Calculated properties

[r2SCAN with HSE06 band edges] ordered CuIn0.5Ga0.5S2 in #82, F_{S} (remark: further charges may be stable): trap level Et − Ev (+1/-1) = 1.25 eV, trap depth Ec − Et (+1/-1) = 0.42 eV
[r2SCAN+rVV10 with HSE06 band edges] CdZnTe2 in Cm, Li on Zn's site, site 2a at 0.49 0 0.49: trap level Et − Ev (0/-1) = 0.07 eV, trap depth Ec − Et (0/-1) = 1.77 eV
[DFT-PBEsol] CsRbNbI6 in #216 (remark: doubtful: the cell and its end members may not have kept one structure): excess enthalpy over a mechanical mixture of Fm-3m Cs2NbI6 and Fm-3m Rb2NbI6 = 0.331 meV atom⁻¹
[r2SCAN shifted to the HSE06 gap] LiPuO2(AsO4) in #2: lowest photon energy with direct absorption coefficient α_dir ≥ 1 μm⁻¹ = 3.46 eV, computed optical absorption onset relative to Eg = 0.05 eV, lowest photon energy with direct absorption coefficient α_dir ≥ 10 μm⁻¹ = 4.40 eV, α at 589 nm (direct transitions only) = 0.00 per μm, photovoltaic efficiency limit of a 0.5 μm film from direct optical transitions = 1.1 %
[DFT-r2SCAN] Li2CrPoO6 in #146: CBM effective mass = 3.90 m_0
[DFT-r2SCAN] Ra2LuNbO6 in #225: energy above the convex hull = 0.0 meV atom⁻¹, cohesive energy Ec = 6.41 eV per atom, D_calc = 8.92 g/cc, formation enthalpy with spin-orbit coupling = -3.334 eV per atom
[DFT-r2SCAN] YMnAl4 in #51: site-projected magnetic moment of Y = -0.11 μB, site-projected magnetic moment of Mn = 2.08 μB
[vdW-DF3-opt2] zinc-blende InP in #216: volume = 25.9 Å^3/atom [measured: volume = 25.27 Å³/atom (diffraction)]
[DFT-r2SCAN] KYP4O12 in #4: b-axis hole effective mass = 2.8 m_0, effective mass of holes in a direction inclined at 19° to [10−1] = 6.7 m_0, hole effective mass mh* at 23° from the (100) normal = 26 m_0
[DFT-r2SCAN] Mg3SeS2 in #71, self-trapped hole (STH): E_trap = 0.13 eV, level energy relative to the VBM (E − E_VBM) = 1.04 eV, lattice distortion energy = 0.91 eV
[r2SCAN+rVV10] Si0.62Al0.38O0.85N0.64 glass (remark: a learned potential made the glass): Cahill-Watson-Pohl minimum thermal conductivity at room temperature = 1.4 W/m-K, Cahill–Pohl κ_min in the high-temperature limit = 2.0 W/m-K, longitudinal wave velocity = 8.50 km/s, transverse sound velocity vt = 4.82 km/s
[DFT-r2SCAN] HfNbZn4 in #216: size of the Nb NMR quadrupolar coupling CQ = 21.6 MHz, highest Nb NQR frequency = 3.60 MHz, zinc electric field gradient (Vzz) = 4.76 ×10²¹ V/m², EFG asymmetry parameter η at the Zn site = 0.00, size of the Zn NMR quadrupolar coupling CQ = 14.0 MHz, highest Zn NQR frequency = 4.21 MHz